PBE+D3(BJ) predicts that B2NP (No. 38) (remark: doubtful) has an average ε∞ of 8.257 and a polarization-averaged long-wavelength refractive index of 2.873.

GFN1-xTB (tight binding) predicts that α-tin (No. 227) (+0.5% (001) biaxial strain) has an atomic volume of 34.5 A^3/atom. When unstrained Sn (Fd-3m) is measured, the volume is 34.19 Å³/atom (diffraction).

PET-OMAD-S (machine-learned potential) predicts that Al2Mo (P4/mmm) has an arithmetic mean of the Voigt and Reuss shear moduli of 53.83 GPa, an E_Hill of 139.1 GPa, a highest phonon frequency at q = 0 for the cell used in the calculation of 393.7 cm-1, a Poisson's ratio (Voigt–Reuss–Hill average) of 0.292, a longitudinal wave velocity of the polycrystalline aggregate of 6.428 km/s and an aggregate shear-wave velocity VS of 3.482 km/s.

an optimally tuned hybrid with spin-orbit coupling gives As3BiCd2Cl4 (No. 6) a calculated Eg of 1.35 eV.

r2SCAN+U+rVV10 predicts that Rb2FeI4 (P-1) has a highest magnetic moment on any atom of 3.58 μB, a net magnetization of 0.00 T and a magnetic energy difference ΔE = E_other − EFM (lowest-energy other order) of -1 meV per magnetic atom.

G0W0@r2SCAN gives SrGeO3 (strontium germanate) (No. 2) a calculated difference between the direct and fundamental G0W0 band gaps without excitonic effects of 0.14 eV.

DFT (r2SCAN) gives NbN (niobium nitride) (No. 189) an E_form of -1.34 eV/atom. Measurements on NbN (phase not stated) find a formation enthalpy of -56.2 kcal/mol (298 K).

DFT (r2SCAN) predicts that LaO2Rb (No. 194) has a crystallographic density Dx of 5.39 g cm⁻³, a decomposition energy (negative if stable) of -100 meV atom⁻¹ and a cohesive energy per atom of 5.41 eV/atom.

DFT (r2SCAN) predicts that CdH7ReSr (No. 44) has a crystallographic density Dx of 5.83 g cm⁻³, a decomposition energy (negative if stable) of 99 meV atom⁻¹ and a cohesive energy per atom of 2.89 eV/atom.

r2SCAN+rVV10 with independent particles and HSE06's gap, at long wavelengths predicts that F2KNbO2 (No. 11) (gap: HSE06, wavelength: 589, thickness: 500) has an index of refraction n(λ → ∞) at the independent-particle level of 1.70 and a Δn(ω→0) in the IPA of 0.192.

PBEsol+DMFT at 600 K with a fixed double counting, paramagnetic gives As2HfNi4 (No. 136) a DMFT spectral gap in the paramagnetic state of 0.0 eV, a m*/m_DFT from DMFT of 1.4, a Sommerfeld constant per formula unit calculated within DMFT of 20.5 mJ/(mol K²), a maximum root-mean-square z component of the instantaneous local moment in DMFT of 0.99 μB and a largest persistent on-site moment along one axis in the paramagnetic DMFT solution of 0.1 μB.

DFT (r2SCAN) predicts that GdBO3 (gadolinium borate) (No. 62) has a highest magnetic moment on any atom of 6.88 μB, a net magnetization of 0.00 T and a magnetic energy difference ΔE = E_other − EFM (lowest-energy other order) of 0.0 meV per magnetic atom. In the lab, GdBO3 (C2/c) shows a saturation moment per atom of 1.32 μB (powder, 2 K, magnetisation saturated in 9 T).